Computed values

WAlN₂ (space group P3m1) / r2SCAN+SOC / energy of formation -0.7 eV per atom
As₂Te₃O₁₁ (space group P1̄) / DFT (r2SCAN) / electronic permittivity 3.92
rock-salt SrO, +1% (111) biaxial strain, out-of-plane dimension fixed / DFT-PBEsol / mean distance to the nearest neighbour 2.584 Å / shortest distance from O to its first shell of neighbours 2.584 Å / longest distance from O to its first shell of neighbours 2.584 Å
LiZn₃AsSe₂ (space group Imm2) / DFT (r2SCAN) / electronic permittivity by r2SCAN 7.59
LiN₃ (space group R3̄m) / DFT (r2SCAN) / mean electron mass 1.57 electron masses
B₂S₂O₉ (space group C2) / r2SCAN+rVV10 / density 2.81 g/cm³ / energy above competing phases -56 meV/atom / cohesive energy 5.20 eV/atom
BaPbMo₂O₈ (space group I4̄) / DFT (LDA) / energy of formation -2.5 eV per atom
MnUNS (space group P4/nmm) / r2SCAN+rVV10 / density 9.28 g/cm³ / cohesive energy 5.67 eV/atom / states at Fermi level 0.94 per eV per atom
Tl4BaCl6 (space group P4/mmm) / r2SCAN+rVV10 / energy of formation -1.7 eV per atom
V₃HfCN₃ (space group P4mm) / GFN1-xTB (tight binding) / bulk modulus 217 GPa
LiAlGeO₄ (space group I4̄) / DFT-PBEsol / lowest optical phonon at the zone centre (negative if imaginary) 218.8 cm⁻¹ / mean electronic relative permittivity 2.856 / mean lattice thermal conductivity at 300 K 10.87 W/(m K) / lattice thermal conductivity across the c axis at 300 K 8.743 W/(m K) / lattice thermal conductivity along the c axis at 300 K 15.13 W/(m K) / mean lattice thermal conductivity at 300 K with a single isotope of each element 11.08 W/(m K)
Mo₃Si₂ (space group P4/mbm) / DFT (r2SCAN) / energy of formation -0.3 eV per atom
kotulskite (PdTe) / DFT (r2SCAN) / lowest optical phonon at the zone centre (negative if imaginary) 74.11 cm⁻¹ / resistivity from phonons at 300 K (in the basal plane) 31.96 μΩ cm / resistivity from phonons at 300 K (along c) 20.92 μΩ cm / electron-phonon coupling constant λ 0.744 / electrons' mean free path at 300 K 4.831 nm [experiment: resistivity = 61.7 μΩ cm (NiAs-type hexagonal, single crystal, 300 K, four-probe resistivity), electron–phonon coupling constant = 0.7 (polycrystal, by McMillan's formula, McMillan formula from Tc and a Debye temperature of 200 K)]
V(OH)₃ (space group Cc) / DFT (r2SCAN) / volume 8 Å³ per atom
Cs₂PoBr₆ (space group Fm3̄m) / the RPA on the volume (on PBEsol's orbitals) / volume by the RPA 36.64 Å³ per atom [experiment: volume = 36.87 Å³/atom (diffraction)]
antifluorite Rb₂Se (space group Fm3̄m) / DFT-PBE / volume 45 Å³ per atom [experiment: volume = 42.97 Å³/atom (diffraction)]
HfZrGe2O8 (space group I-4m2) / PBE0@PBE / calculated band gap 6.8 eV
Mn2As2O7 (space group C2/m), double counting: following, kelvin: 600 / PBEsol+DMFT at 600 K / magnetic ions' share of the states at the poorer edge of the gap by DMFT, taken as 0 if there is no gap or a wide band sets it 0.0 % / mean lasting moment of the Mn atoms by DMFT 4.9 μB
YScO₃ (space group Pnma) / r2SCAN, of the electrons alone, at long wavelengths / refractive index 2.085 / birefringence 0.054
Th2RuC2 (space group I4/mmm) / DFT (r2SCAN) / bulk modulus 137 GPa
La₂SnS₅ (space group Pbam) / hybrid DFT (HSE06) / calculated least direct gap 0.73 eV
Si2O2NF (space group P21) / optB86b-vdW / exfoliation energy 23.1 meV/Å²
Nb₂TiC₃ (space group P3̄m1) / DFT-PBEsol / lowest optical phonon at the zone centre (negative if imaginary) 134.7 cm⁻¹ / resistivity from phonons at 300 K (in the basal plane) 18.67 μΩ cm / resistivity from phonons at 300 K (along c) 17.23 μΩ cm / electron-phonon coupling constant λ 0.606 / electrons' mean free path at 300 K 5.219 nm
Ag₂HgI₄ (space group P4̄2m) / r2SCANh / calculated smallest direct gap 2.017 eV [experiment: Ag2HgI4 (I-4): band gap = 2.45 eV (nanostructure, diffuse reflectance)]